Calculated properties

NbV [Pm-3m] by PET-OMAD-S (machine-learned potential) => cell volume per atom 15 Å3/atom
In$_{2}$SbAs [P$\bar{4}$m2] by HSE06 => theoretical bandgap energy 0.0 eV [experimental value: InAs0.50Sb0.50 (alloy, zinc blende, F-43m): band gap 0.11 eV (film, 5 K, magneto-infrared transmission)]
BaPoO$_{3}$ [Pm$\bar{3}$m] by HSE06 with spin-orbit coupling => HSE06 band gap including spin–orbit coupling 0.98 eV, E$_{inv}$ (HSE06, negative for inverted bands) -2.42 eV, HSE06 topological band gap 0.98 eV
MoAg$_{2}$ [Immm] by PET-OMat-S (machine-learned potential) => G$_{VRH}$ 36.00 GPa, Young's modulus E in the Hill approximation 99.30 GPa, Poisson's ratio from the Hill-averaged bulk and shear moduli 0.379, polycrystalline longitudinal sound velocity 4.240 km s⁻¹, transverse sound velocity v$_{t}$ of the polycrystalline aggregate 1.872 km s⁻¹, θ$_{D}$ from elastic constants 245.7 K
PbNbSe$_{2}$ [P$\bar{6}$m2] by linear response in PBEsol => EPC constant λ 0.60
FeIrGe [F$\bar{4}$3m] by PBE => formation energy -0.1 eV atom⁻¹
Mg$_{2}$ZnNi$_{3}$O$_{6}$ [C2/m], transition: Curie by r2SCAN fit to orders, mean field => mean-field estimate of the Curie point from J$_{ij}$ fitted to spin-configuration energies 528 K
CaYTi2O6 [R3], no spin by r2SCAN => cell volume per atom 12 Å3/atom
LiSrP [P6$_{3}$/mmc] by r2SCAN => magnetization M 0.0 μB per atom
KLiMgS$_{2}$ [I$\bar{4}$m2] by r2SCAN+rVV10 => mass per unit volume 2.05 g/cm3, energy above the convex hull of competing phases -8 meV atom⁻¹, E$_{coh}$ 3.67 eV atom⁻¹
Na$_{3}$Sn [Pm$\bar{3}$m] by r2SCAN => formation energy -0.1 eV atom⁻¹
Rb$_{2}$TeSe$_{4}$ [C2/m] by r2SCAN+rVV10 => mass per unit volume 4.58 g/cm3, energy above the convex hull of competing phases -29 meV atom⁻¹, E$_{coh}$ 2.89 eV atom⁻¹
RbCdHfF$_{7}$ [Cmcm] by r2SCAN => mass per unit volume 5.28 g/cm3, energy above the convex hull of competing phases -4 meV atom⁻¹, E$_{coh}$ 4.89 eV atom⁻¹
Li$_{2}$RhPt [P$\bar{6}$m2] by r2SCAN+rVV10 => highest magnetic moment on any atom 0.27 Bohr magnetons, net magnetization 0.05 T, absolute spin polarisation at the Fermi level 32 %, min(E$_{non}$-FM) − E$_{FM}$ 1 meV per magnetic atom
HfPtSi [F$\bar{4}$3m], +2.4% biaxial strain in the (001) plane by AM05+SOC => cell volume per atom 19 Å3/atom [experimental value: unstrained HfPtSi (Pnma): volume 15.91 Å³/atom (diffraction)]
BaAgBi [P63/mmc] by r2SCAN => formation energy -0.8 eV atom⁻¹
TaRhSi [Pnma] by r2SCAN => magnetization M 0.0 μB per atom
Ti$_{3}$ZrN$_{4}$ [P$\bar{6}$m2] by r2SCAN => near-Fermi-level density of states (DOS, window half-width ≈ 0.2 eV) 0.330 states/eV per atom
LuAgF$_{4}$ [P4/nbm] by r2SCAN => formation energy -3.3 eV atom⁻¹
Cs$_{2}$NiF$_{6}$ [Fm$\bar{3}$m] by PBEsol => cell volume per atom 19 Å3/atom
InBN$_{2}$ [P$\bar{4}$m2] by PBEsol => cell volume per atom 10 Å3/atom
HfTcP [P$\bar{6}$2m] by r2SCAN => mass per unit volume 11.26 g/cm3, energy above the convex hull of competing phases -159 meV atom⁻¹, E$_{coh}$ 6.46 eV atom⁻¹, D(E$_{F}$) 0.50 per eV per atom
hexagonal NbB$_{2}$ by r2SCAN => (ρλ)_ab 6.129 10⁻¹⁶ Ω m², ρ$_{0}$ × λ (∥ c) 5.844 10⁻¹⁶ Ω m²
Cd$_{2}$AsI [P3m1], 2D sheet, 1 layer by PET-OMAD-S+D3(BJ) (machine-learned potential) => energy of cleavage 0.4 J/m²